Simulation summary

monoclinic ZrSe₂Br₂ (C2/m); HSE06 hybrid DFT; calculated least direct gap 1.94 eV; calculated band gap with spin-orbit coupling 1.89 eV
hexagonal Ba₅Re₃O₁₅F (P6₃cm); HSE06 hybrid DFT; calculated least direct gap 4.13 eV; calculated band gap with spin-orbit coupling 4.04 eV; calculated least direct gap with spin-orbit coupling 4.10 eV
TaTe2 (R3m); HSE06 hybrid DFT; calculated least direct gap 0.36 eV
orthorhombic Sm₄GaSbS₉ (Aea2); SCAN (remark: 4f levels left out); calculated least direct gap 2.59 eV; vs experimental value: band gap = 2.23 eV (orthorhombic)
Li4BeO3 (Cc); HSE06 hybrid DFT; calculated least direct gap 6.39 eV; calculated band gap with spin-orbit coupling 6.34 eV
trigonal KMnNpCl₆ (P3̄1c); HSE06 hybrid DFT; calculated least direct gap 3.79 eV
monoclinic Cs₂Pm₂HfTe₆ (C2/m); r2SCAN+rVV10 (remark: 4f levels left out); calculated least direct gap 1.72 eV; calculated band gap with spin-orbit coupling 0.85 eV; calculated least direct gap with spin-orbit coupling 1.37 eV
Na2PbOsO6 (C2/m); HSE06 hybrid DFT; calculated least direct gap 0.68 eV; calculated band gap with spin-orbit coupling 0.31 eV; calculated least direct gap with spin-orbit coupling 0.53 eV
monoclinic NaVO₂F₂ (P2₁); GW (G0W0@r2SCAN); calculated least direct gap 5.19 eV; quasiparticle weight at valence top 0.73; quasiparticle weight at conduction bottom 0.73
rhombohedral Li₃Tl(NO₃)₄ (R32); r2SCAN meta-GGA; calculated least direct gap 3.50 eV; calculated band gap with spin-orbit coupling 3.37 eV
triclinic C₆H₁₂Li₂O₁₂S₂ (P1̄); HSE06 hybrid DFT; calculated least direct gap 4.37 eV; calculated band gap with spin-orbit coupling 4.30 eV
trigonal AgCu₂Sc₃Se₆ (P31m); HSE06 hybrid DFT; calculated least direct gap 2.34 eV
tetragonal Tl₅LaCl₈ (I4̄); HSE06 hybrid DFT; calculated least direct gap 4.36 eV; calculated band gap with spin-orbit coupling 4.02 eV; calculated least direct gap with spin-orbit coupling 4.12 eV
monoclinic Tl₃La₂CeS₆ (C2/m); HSE06 hybrid DFT; calculated least direct gap 2.87 eV
ZrTiO4 (P2/c); HSE06 hybrid DFT; calculated least direct gap 5.15 eV; density 5.35 g/cm³; energy above competing phases 20 meV/atom; vs experimental value: ZrTiO4 (alloy, Pbcn): band gap = 3.65 eV (diffuse reflectance at room temperature); ZrTiO4 (orthorhombic, Pbcn): density = 5.15 g/cm³ (theoretical density from unit cell)
orthorhombic Rb₃Cu₂ZnF₉ (Cmcm); HSE06 hybrid DFT; calculated least direct gap 4.30 eV